Simulation summary

When Ti<sub>2</sub>SnC MAX phase (P6<sub>3</sub>/mmc) is calculated with PBEsol + spin-orbit coupling, the ħΩ_p is 4.5 eV, the Fermi velocity v<sub>F</sub> (rms) is 0.51 ×10⁶ m/s, the ħω_ln is 29 meV, the root-mean-square phonon energy ħω_2 weighted by electron–phonon coupling is 39 meV, the product λ⟨ω²⟩ of electron-phonon coupling strength and mean-square phonon energy is 380 meV² and the energy below which phonons contribute 50% of the EPC constant λ is 31 meV.
When HgGaSeCl (P3m1) is calculated with r2SCAN+rVV10 shifted to the HSE06 gap, the RI (long-wavelength limit) is 2.43, the electronic dielectric constant is 5.93, the refractive index at 589 nm is 2.71, the optical birefringence (λ → ∞) is 0.114, the birefringence Δn at 589 nm is 0.179 and the direct absorption onset at α = 1 μm⁻¹ is 2.43 eV.
We ran DD-RSH-CAM on As<sub>N</sub> in Mg<sub>2</sub>AsN<sub>3</sub> (Cmc2<sub>1</sub>) (on the 8b lattice site at 0.15, 0.19, 0.41) (remark: further charges may be stable) and found that its transition level ε(4+/2+) measured from the VBM is 0.70 eV, its transition level ε(4+/2+) measured down from the CBM is 4.25 eV, its transition level ε(2+/+) measured from the VBM is 0.81 eV, its transition level ε(2+/+) measured down from the CBM is 4.15 eV, its transition level ε(+/0) measured from the VBM is 1.55 eV and its transition level ε(+/0) measured down from the CBM is 3.41 eV.
We ran r2SCAN+rVV10 on CsMgP (P4/nmm) and found that its CBM effective mass is 0.49 m0.
We ran HSE06 on SbAsF<sub>8</sub> (P2<sub>1</sub>/m) and found that its computed E<sub>g</sub>^dir is 5.65 eV, its computed energy gap including spin-orbit interaction is 5.45 eV and its computed smallest direct gap including spin–orbit coupling (SOC) is 5.65 eV.
We ran r2SCAN+rVV10 on Cs<sub>2</sub>PtO<sub>2</sub> (I4/mmm) and found that its Néel temperature T<sub>N</sub> is 3.6 K, its mean-field ordering temperature is 8.7 K, its Curie–Weiss temperature is -13 K, its magnon energy bandwidth is 2.9 meV and its largest spin-wave velocity is 1.9 km/s.
We ran r2SCAN+rVV10 on C<sub>14</sub>H<sub>14</sub>Br<sub>2</sub>NbO<sub>4</sub> (C2/c) and found that its m<sub>e</sub>* along b is 13 m0 and its out-of-plane (⊥ ab) electron effective mass m* is 22 m0.
When HfNbMo<sub>2</sub>N<sub>4</sub> (P-3m1) (P-3m1 site ordering, fraction of unlike pairs = 33%) is calculated with PET-OMat-S (machine-learned potential), the formation energy from the elements is -0.79 eV/atom.
When LiClO<sub>4</sub>·3H<sub>2</sub>O (P6<sub>3</sub>mc) is calculated with r2SCAN+rVV10, the G is 14.8 GPa, the Young's modulus is 37.4 GPa, the lateral contraction ratio ν is 0.27, the density ρ is 2.05 g/cm^3, the incompressibility K is 25.5 GPa and the universal anisotropic index is 0.43. As measured, it has a density of 1.89 g/cm³.
We ran r2SCAN+rVV10 on RbBiH<sub>2</sub>F<sub>8</sub> (P-1) and found that its computed smallest direct gap including spin–orbit coupling (SOC) is 3.74 eV.
We ran r²SCAN on ordered In<sub>0.5</sub>Al<sub>0.5</sub>Sb (R3m) and found that its refractive index for light polarized perpendicular to the c axis is 3.462 and its index of refraction for c-polarized light is 3.474.
We ran r2SCAN+rVV10 on β-MgCl<sub>2</sub> and found that its V/N is 22.1 Å³ per atom. Experiment gives it a volume of 22.68 Å³/atom (diffraction).
When NiPtAl<sub>2</sub> (P4/mmm) is calculated with rVV10, the computed band gap E<sub>g</sub> is 0.00 eV.
When 1T-PdSe2 (P-3m1) (-2% uniaxial strain along [0001]) is calculated with LDA (remark: without LO-TO splitting), the top zone-centre optical mode is 232 1/cm. In experiments on unstrained PdSe2 (orthorhombic puckered pentagonal layered, Pbca), the highest zone-centre phonon is 271.5 cm⁻¹ (300 K, Raman).
We ran HSE06+BSE on Cs<sub>2</sub>LiAlH<sub>6</sub> (Fm-3m) (same cell size and shape as Rb<sub>2</sub>LiAlH<sub>6</sub>) and found that its binding energy of the first direct exciton is 0.512 eV, its optical reflectivity at a wavelength of 589 nm is 14.02 % and its refractive index at 589 nm is 2.197.
We ran r²SCAN on cubic antiperovskite MgNi<sub>3</sub>C (110) (terminated by MgNiC over 2 Ni) and found that its E<sub>vac</sub> − E<sub>F</sub> is 3.92 eV.
When BaRh2SnGe (I4mm) is calculated with r²SCAN, the real dielectric function ε<sub>1</sub>(633 nm) is 0.68 and the dielectric loss factor ε″ at 633 nm wavelength is 14.
We ran r2SCAN+rVV10 on FeMo<sub>2</sub>O<sub>8</sub>(O<sub>2</sub>) (P-1) (remark: without LO-TO splitting) and found that its top zone-centre optical mode is 1598 1/cm.
When LaMg2Pd2 (I4/mmm) is calculated with r²SCAN, the reflectivity at 450 nm is 46 %, the reflectivity at 550 nm is 51 %, the reflectivity at 633 nm is 67 % and the reflectivity at 650 nm is 67 %.
We ran r2SCAN+rVV10 on C<sub>14</sub>H<sub>12</sub>CaN<sub>2</sub>O<sub>10</sub> (P-1) and found that its conduction-band density-of-states effective mass is 9.7 m0, its conduction band effective density of states N<sub>c</sub> at room temperature is 7.6e+20 per cm³, its energy difference between the first and second conduction bands is 0.03 eV, its hole effective mass is 19 m0, its hole DOS mass m<sub>dh</sub> is 9.3 m0 and its valence band effective density of states N<sub>v</sub> at room temperature is 7.1e+20 per cm³.
When SnAs (100) (I4mm) (9.9 Å thick film) is calculated with r2SCAN+rVV10 (remark: doubtful: it includes the strain energy of another functional's geometry), the γ<sub>surf</sub> is 0.75 J/m^2.
When Fe<sub>6</sub>InSb (P4/mmm) is calculated with PBEsol+SOC, the magnetic moment per atom is 1.82 μB per atom.
We ran r2SCAN+rVV10 on RuAl(110) bonded to ZrO<sub>2</sub>(001) (tetragonal zirconia structure) (remark: this method failed a lab check: a work of adhesion's change between two substrates) and found that its interface separation energy is 1.58 J/m^2, its work of adhesion (limited to the metal's work of cohesion) is 1.58 J/m^2 and its contact angle (CA) is 115 deg.
We ran r²SCAN on Co<sub>2</sub>NiCu (R-3m) and found that its interband imaginary permittivity ε″ at 0.5 eV is 49, its interband imaginary permittivity ε″ at 0.75 eV is 28, its interband imaginary permittivity ε″ at 1 eV is 27, its interband imaginary permittivity ε″ at 1.25 eV is 26, its interband imaginary permittivity ε″ at 1.5 eV is 26 and its interband imaginary permittivity ε″ at 2 eV is 20.
We ran r²SCAN on Yb<sub>2</sub>MgSi<sub>2</sub> (P4/mbm) and found that its magnetic moment per atom is 0.00 μB per atom.
We ran r²SCAN on Cs<sub>2</sub>AgGa<sub>3</sub>F<sub>12</sub> (R-3m) and found that its mean Bader effective charge Q<sub>B</sub> of Cs is 0.95 e, its mean Bader effective charge Q<sub>B</sub> of Ag is 0.81 e, its mean Bader effective charge Q<sub>B</sub> of Ga is 2.21 e and its mean Bader effective charge Q<sub>B</sub> of F is -0.78 e.
When Ti<sub>6</sub>RhSb<sub>2</sub> (P-62m) is calculated with r²SCAN, the interband imaginary permittivity ε″ at 3 eV is 17 and the interband imaginary permittivity ε″ at 5 eV is 10.
When TiNiRhPd (Pmmm) is calculated with r²SCAN, the mean Bader effective charge Q<sub>B</sub> of Ti is 1.54 e, the mean Bader effective charge Q<sub>B</sub> of Ni is -0.15 e, the mean Bader effective charge Q<sub>B</sub> of Rh is -0.71 e and the mean Bader effective charge Q<sub>B</sub> of Pd is -0.68 e.
We ran HSE06 on V<sub>N</sub> in YAl<sub>7</sub>N<sub>8</sub> (Cm) (site 2a: 0.7 0 0.01) (remark: further charges may be stable) and found that its transition level ε(3+/2+) measured from the VBM is 1.27 eV, its transition level ε(3+/2+) measured down from the CBM is 3.26 eV, its transition level ε(2+/+) measured from the VBM is 1.39 eV, its transition level ε(2+/+) measured down from the CBM is 3.14 eV, its transition level ε(+/0) measured from the VBM is 3.98 eV and its transition level ε(+/0) measured down from the CBM is 0.55 eV.
We ran r²SCAN on YScCuGa (F-43m) and found that its Y 4d partial density of states at the Fermi level per eV per Y atom is 0.79, its Sc 3d partial density of states at the Fermi level per eV per Sc atom is 1.02, its Cu 3d partial density of states at the Fermi level per eV per Cu atom is 0.12, its Ga 4s partial density of states at the Fermi level per eV per Ga atom is 0.016 and its Ga 4p partial density of states at the Fermi level per eV per Ga atom is 0.14.
We ran r2SCAN+U on Ce<sub>2</sub>W<sub>3</sub>O<sub>12</sub> (C2/c) and found that its nearest-neighbour bond length d(W–O) is 1.75 Å and its nearest-neighbour bond length d(Ce–O) is 2.40 Å.
We ran r2SCAN+rVV10 on the Si<sub>3</sub>Ge(210) [diamond structure (310)]/AgAlSe<sub>2</sub>(110) interface and found that its work of separation per unit area is 1.30 J/m^2, its shortest interatomic distance across the interface is 2.33 Å and its dipole-induced potential shift at the interface is -0.08 eV.